DFT results

At the r²SCAN+rVV10 level, CsCeS₂F (space group P2₁/m) shows a mh* (∥ c) of 2.2 m₀ and a mh* (∥ b) of 3.1 m₀.
At the DFT (r2SCAN) level, CaZrTeO₆ (space group P312) shows a mh* (ab plane) of 7.4 m₀ and a mh* (∥ c) of 8.0 m₀.
According to r²SCAN+rVV10, C₁₂H₁₂ErNaO₁₂ (space group C222₁) has a mh* (∥ c) of 1.0 m₀.
According to DFT (r2SCAN), SrTeO₃ (space group P2₁/c) has a hole effective mass along the a axis of 2.8 m₀, a mh* (∥ b) of 6.5 m₀ and an effective mass of holes along c* of 12 m₀.
According to DFT (r2SCAN), Na₂Zn₃F₈ (space group C2/m) has a hole mass 2° off the c-axis of 3.8 m₀, a mh* (∥ b) of 6.5 m₀ and an effective mass of holes at 2° to the bc-plane normal of 30 m₀.
At the r²SCAN+rVV10 level, K2SiAs2 (space group Ibam) shows a mh* (∥ c) of 0.44 m₀, a mh* (∥ b) of 2.1 m₀ and a hole effective mass along the a axis of 6.2 m₀.
According to r²SCAN+rVV10, C₁₂H₁₇ClN₄O (space group P-1) has a hole effective mass at 11° from the a axis of 2.0 m₀, a mh* (12° from c*) of 8.0 m₀ and an effective mass of holes at 2° to the ac-plane normal of 41 m₀.
According to DFT (r2SCAN), CeCu₂P₂ (space group P-3m1) has a mh* (ab plane) of 1.1 m₀ and a mh* (∥ c) of 1.9 m₀.
According to r²SCAN+rVV10, C₁₅H₁₄N₃O₂Pd (space group P-1) has a m*h (2° off [101]) of 4.3 m₀ and an effective mass of holes at 31° to the bc-plane normal of 28 m₀.
According to r²SCAN+rVV10, In4AsP3 (space group Amm2) has a hole effective mass along the a axis of 0.32 m₀, a mh* (∥ c) of 0.48 m₀ and a mh* (∥ b) of 0.72 m₀.
At the DFT (r2SCAN) level, AgCd₂(PO₄)₂ (space group P-1) shows a hole effective mass along the a axis of 1.6 m₀.
According to r²SCAN+rVV10, Na2Mg2(C2O4)3·2H2O (space group P21/c) has a mh* (∥ b) of 3.2 m₀ and a hole effective mass at 15° from the a axis of 10 m₀.
According to DFT (r2SCAN), YSc₅N₆ (space group C2/m) has a hole effective mass at 34° from the a axis of 0.43 m₀, a mh* (34° from c*) of 0.47 m₀ and a mh* (∥ b) of 0.48 m₀.
At the DFT (r2SCAN) level, LiGdOSe (space group P4/nmm) shows a mh* (ab plane) of 0.59 m₀ and a mh* (∥ c) of 1.6 m₀.
According to DFT (r2SCAN), KSbBr₂F₄ (space group P4₂/m) has a mh* (ab plane) of 2.6 m₀.
At the r²SCAN+rVV10 level, GeS (space group Cmcm) shows a hole effective mass along the a axis of 0.099 m₀, a mh* (∥ c) of 0.13 m₀ and a mh* (∥ b) of 0.54 m₀. Experimentally, GeS (orthorhombic layered, Pnma) has a hole mass of 1.59 m_e (along b, 77 K, ARPES) and a hole mass of 2.44 m_e (along c, 77 K, ARPES).
At the DFT (r2SCAN) level, ScOF (space group Pbca) shows a hole effective mass along the a axis of 0.96 m₀, a mh* (∥ c) of 8.3 m₀ and a mh* (∥ b) of 11 m₀.
At the DFT (r2SCAN) level, K₄InPu₃O₁₂ (space group I4/mmm) shows a mh* (ab plane) of 11 m₀ and a mh* (∥ c) of 1.9 m₀.
At the r²SCAN+U+rVV10 level, MoN₂F₄ (space group P-1) shows a hole effective mass along the a axis of 22 m₀.
According to DFT (r2SCAN), CuAlTeSe (space group Cc) has an effective mass of holes at 16° to the bc-plane normal of 0.31 m₀, a mh* (∥ b) of 0.87 m₀ and a hole mass 16° off the c-axis of 1.6 m₀.
At the DFT (r2SCAN) level, SrYSe₂F (space group P4/nmm) shows a mh* (ab plane) of 0.93 m₀ and a mh* (∥ c) of 23 m₀.
According to r²SCAN+rVV10, Cs2Se (space group Pnma) has a mh* (∥ b) of 1.8 m₀, a mh* (∥ c) of 2.0 m₀ and a hole effective mass along the a axis of 4.2 m₀.
At the r²SCAN+rVV10 level, C₂H₉B₃Cl₂N₄ (space group P-1) shows an effective mass of holes at 17° to the b-axis of 2.7 m₀ and a hole effective mass at 16° from the a axis of 8.0 m₀.
According to r²SCAN+rVV10, KHg₂(SO₃)Cl₃ (space group Cmc2₁) has a hole effective mass along the a axis of 2.9 m₀ and a mh* (∥ c) of 2.9 m₀.